First-principles data

- rhombohedral La6CoRh in R-3, rhombohedral: DFT (r2SCAN) absolute value of eQV_zz/h at the cobalt nucleus 7.28 MHz, maximum cobalt nuclear quadrupole resonance (NQR) frequency 1.56 MHz, Vzz(Rh) 0.96 ×10²¹ V/m², EFG asymmetry parameter η at the Rh site 0.00
- SrAg2O2 in I41/amd: DFT (r2SCAN) Vzz(Ag) -20.5 ×10²¹ V/m², EFG asymmetry parameter η at the Ag site 0.47, Vzz(Sr) -11.6 ×10²¹ V/m², EFG asymmetry parameter η at the Sr site 0.00, absolute value of eQV_zz/h at the strontium nucleus 85.8 MHz, maximum strontium nuclear quadrupole resonance (NQR) frequency 14.3 MHz
- GeSb2Se4 in R3m, 121Sb Mössbauer spectrum: r2SCAN+rVV10 ⟨δ⟩ relative to InSb -7.07 mm/s
- orthorhombic Sr2CuO3 in Immm, orthorhombic, -1.2% biaxial strain parallel to (001): PBEsol+DMFT computed E_gap 0.00 eV; vs experiment: unstrained Sr2CuO3 (single-chain cuprate, Immm): band gap = 1.5 eV
- monoclinic ZrNF in P21/c, monoclinic: AMSET without the carriers' screening of phonons (r2SCAN's bands fitted to HSE06's, with spin-orbit coupling) Fröhlich scattering fraction for holes in the impurity-free crystal at 600 K 94 %, p-type power factor anisotropy at 600 K (AMSET, best-axis peak over worst-axis value at the same doping) 289.6, (S²σ)_max for hole doping along the highest-PF axis (AMSET, T = 600 K) 22.9 μW/(cm K²), hole conductivity σp from AMSET (10¹⁹ holes/cm³, 600 K) 9 S/cm, μp from AMSET at 600 K and 10¹⁹ holes/cm³ 6 cm²/Vs
- half-Heusler LuNiBi: r2SCAN with spin–orbit coupling (remark: The undoped crystal's own electrons and holes change the coefficient by 10 μV/K or more up to 10¹⁹ per cm³ at 300 K, up to 10²⁰ at 600 K and up to 10²⁰ at 900 K, and the second set's often at heavier doping and lower temperature too. Those values, of which some even have their sign reversed, hang on the gap, and on giving electrons and holes the same relaxation time. HSE06 gives these bands a gap of 0.09 eV) 300 K conductivity-to-relaxation-time ratio (undoped) 0.26 ×10¹⁸ per Ω m s, 600 K conductivity-to-relaxation-time ratio (undoped) 2.5 ×10¹⁸ per Ω m s, 900 K conductivity-to-relaxation-time ratio (undoped) 6.8 ×10¹⁸ per Ω m s
- a-Ti0.9Si0.1O2: r2SCAN+rVV10 (remark: a learned potential made the glass) κ_min (Cahill-Pohl, 300 K) 1.2 W/m·K, high-temperature amorphous limit of thermal conductivity (Cahill–Pohl) 1.5 W/m·K, longitudinal sound velocity vl 6.50 km/s, transverse speed of sound 3.53 km/s
- tetragonal Rb5RuO4 in P4/nmm, tetragonal: r2SCAN+rVV10 ΔEf -1.23 eV/atom
- triclinic CuV2O6 in P-1, triclinic: r2SCAN+U shear modulus μ 30 GPa, modulus of elasticity in tension 73 GPa
- Nd3Pt4 in R-3: DFT (r2SCAN) average imaginary part of the interband relative permittivity (800–2500 nm) 35
- hexagonal Ba3MnTi2O9 in P63mc, hexagonal: r2SCAN+U Ba-projected mean phonon frequency 112 1/cm, Mn-projected mean phonon frequency 319 1/cm, Ti-projected mean phonon frequency 315 1/cm, O-projected mean phonon frequency 399 1/cm
- orthorhombic Rb2UOS3 in Immm, orthorhombic: r2SCAN+rVV10 me* (DOS) 9.6 mₑ, effective DOS Nc (T = 300 K) 7.5e+20 cm⁻³, energy of the next conduction band above the lowest one 0.00 eV, valence-band hole effective mass 1.3 mₑ, m*_DOS,h 3.8 mₑ, effective density of states in the valence band at room temperature 1.9e+20 cm⁻³